| formula | symmetry | system | experimental value | functional | remark | result |
|---|---|---|---|---|---|---|
| hexagonal BaNiCuSi | P-6m2 | - | - | r2SCAN | - | abs(C_Q) for Cu 40.5 MHz; highest pure quadrupole resonance frequency of copper 20.2 MHz; electric field gradient V_zz at Si 3.85 ×10²¹ V/m²; EFG asymmetry (Si) 0.00 |
| monoclinic C10H9N | P21/c | - | - | r2SCAN+rVV10 | - | effective electron mass at 19° to the ab-plane normal 1.5 mₑ; m_e* along b 2.4 mₑ; electron effective mass at 19° from the a axis 4.9 mₑ |
| monoclinic RbAgHfTe3 | P21/m | - | volume 31.51 Å³/atom (diffraction) | r2SCAN+rVV10 | - | average volume per atom 32 Å^3/atom |
| orthorhombic RuAsP | Pmn21 | - | - | r2SCAN + SOC | The undoped crystal's own electrons and holes change the coefficient by 10 μV/K or more up to 10¹⁹ per cm³ at 600 K and up to 10²⁰ at 900 K, and the second set's often at heavier doping and lower temperature too. Those values hang on the gap, and on giving electrons and holes the same relaxation time. r2SCAN usually makes a gap too narrow. HSE06 gives these bands a gap of 0.95 eV | intrinsic S_aa(300 K) -343 μV K⁻¹; intrinsic S_aa(600 K) -174 μV K⁻¹; intrinsic S_aa(900 K) -137 μV K⁻¹; b-axis Seebeck coefficient α_b (undoped, T = 300 K) 444 μV K⁻¹; b-axis Seebeck coefficient α_b (undoped, T = 600 K) 286 μV K⁻¹; b-axis Seebeck coefficient α_b (undoped, T = 900 K) 225 μV K⁻¹ |
| monoclinic protactinium pentabromide | P21/c | - | - | HSE06 | - | computed E_g^dir 3.08 eV; computed E_gap with SO coupling 2.91 eV; computed smallest direct gap including spin–orbit coupling (SOC) 2.93 eV |
| hexagonal Zr6FeP2 | P-62m | - | - | r2SCAN | - | normalized volume derivative of the magnetic moment, (V/M)(dM/dV) 3.35; bulk modulus (K) 123 GPa |
| monoclinic Ag3CuF6 | P21/c | - | - | r2SCAN and HSE06 | - | static ε_r 10 |
| LiYGe2Se4 | Cm | - | - | r2SCAN | - | bulk elastic modulus 42 GPa |
| tetragonal Sr2CrTaO6 | I4/m | - | - | r2SCANh | not the ground state | net magnetic moment μ 0.3 Bohr magnetons per atom |
| inverse Heusler Fe2NiSi(100) surface | - | outermost layer half a plane of FeSi, subsurface FeNi | - | r2SCAN | - | work function Φ 4.3 eV |
| monoclinic Li4(OH)3Br | P21/m | positive charge carriers (holes) | - | r2SCAN + SOC | The holes are so heavy that they may hop rather than move in bands, which the calculation assumes | Seebeck coefficient S at T = 600 K and doping concentration 1e+18 cm⁻³ 818 μV K⁻¹; Seebeck coefficient S at T = 600 K and doping concentration 1e+19 cm⁻³ 619 μV K⁻¹; Seebeck coefficient S at T = 600 K and doping concentration 1e+20 cm⁻³ 422 μV K⁻¹; Seebeck coefficient S at T = 600 K and doping concentration 1e+21 cm⁻³ 229 μV K⁻¹ |
| (H3O)Na3(UO2)2(SeO3)4·H2O | P-1 | - | - | r2SCAN+rVV10 | - | average volume of sodium atoms by Bader partitioning 8.6 Å^3; average volume of uranium atoms by Bader partitioning 14.4 Å^3; average volume of hydrogen atoms by Bader partitioning 1.6 Å^3; average volume of selenium atoms by Bader partitioning 16.1 Å^3; average volume of oxygen atoms by Bader partitioning 16.3 Å^3 |
| tetragonal CaFeCuC | P4/nmm | - | - | r2SCAN | - | normalized volume derivative of the magnetic moment, (V/M)(dM/dV) 8.84; bulk modulus (K) 74.8 GPa |
| triclinic As2Te2S | P-1 | at T = 300 K | - | r2SCAN+rVV10 | - | lattice thermal conductivity along the a axis 0.98 W/m·K; phonon thermal conductivity along b 1.1 W/m·K; lattice thermal conductivity along the c axis 0.79 W/m·K |
| trigonal YCu3AsP | P3m1 | superlattice with 1/1 periodicity | - | SCAN+rVV10 | - | E_f -0.6 eV per atom |
| trigonal MnCr2O8 | P-3 | at T = 600 K | - | r2SCAN+U+rVV10 | - | lattice thermal conductivity 2.8 W/m·K; lattice contribution to thermal conductivity in the isotopically pure limit 2.8 W/m·K; κ_ph with boundary scattering for 100 nm grains 2.3 W/m·K; phonon thermal diffusivity 0.98 mm²/s; isochoric heat capacity Cv 2.86 MJ/(m³ K); anharmonic phonon linewidth as a percentage of phonon frequency (weighted by heat capacity) 4.7 |
| B19 VPt | Pmma | - | - | r2SCAN | - | C44 93.7 GPa; C55 104 GPa; C66 96.4 GPa |
| trigonal ordered Mg0.8Cd0.2Se | P3m1 | n-type carriers | - | HSE06 + SOC | - | Seebeck coefficient S at T = 600 K and doping concentration 1e+18 cm⁻³ -380 μV K⁻¹; Seebeck coefficient S at T = 600 K and doping concentration 1e+19 cm⁻³ -185 μV K⁻¹; Seebeck coefficient S at T = 600 K and doping concentration 1e+20 cm⁻³ -39 μV K⁻¹ |
| trigonal ZnAl2Si2 | P-3m1 | - | - | r2SCAN | - | E_f 0.2 eV per atom |
| C6H14Cl2N2O2Zn | P-1 | - | - | r2SCAN+rVV10 | - | average volume of nitrogen atoms by Bader partitioning 12.4 Å^3; average volume of hydrogen atoms by Bader partitioning 5.9 Å^3; average volume of zinc atoms by Bader partitioning 11.9 Å^3; average volume of carbon atoms by Bader partitioning 9.3 Å^3; average volume of oxygen atoms by Bader partitioning 15.2 Å^3; average volume of chlorine atoms by Bader partitioning 33.3 Å^3 |
| LiTlHPO3 | C2 | P vacancy | - | r2SCAN+rVV10 with HSE06 band edges | - | zero-phonon line for electron capture in charge state 0 3.07 eV; lattice reorganization energy λ (e⁻ capture, initial q = 0) 1.83 eV; vertical emission energy for radiative electron capture by the 0 state 1.24 eV; free-to-bound emission linewidth at 300 K (electron capture in charge state 0) 0.93 eV |
| phenacite-type zinc germanate | - | - | band gap 4.9 eV (300 K) | HSE06 | - | computed E_g 4.1 eV |
| Na2GeMoN4 | I-4 | +1.6% uniaxial strain along [001] | - | M06 | - | computed E_g 3.7 eV |
| hexagonal ScAlCO | P63mc | at T = 600 K | - | r2SCAN | - | median MFP of heat-carrying phonons 21 nm; median v_g of heat-carrying phonons 5.3 km/s; median lifetime of the phonons responsible for heat conduction 3.8 ps |